Computed values

At the r2SCAN+rVV10 level, K$_{2}$PaF$_{7}$ [C2/c] shows a volume of 14.8 Å³ per atom. Experiment gives it a volume of 15.15 Å³/atom (100 K, diffraction).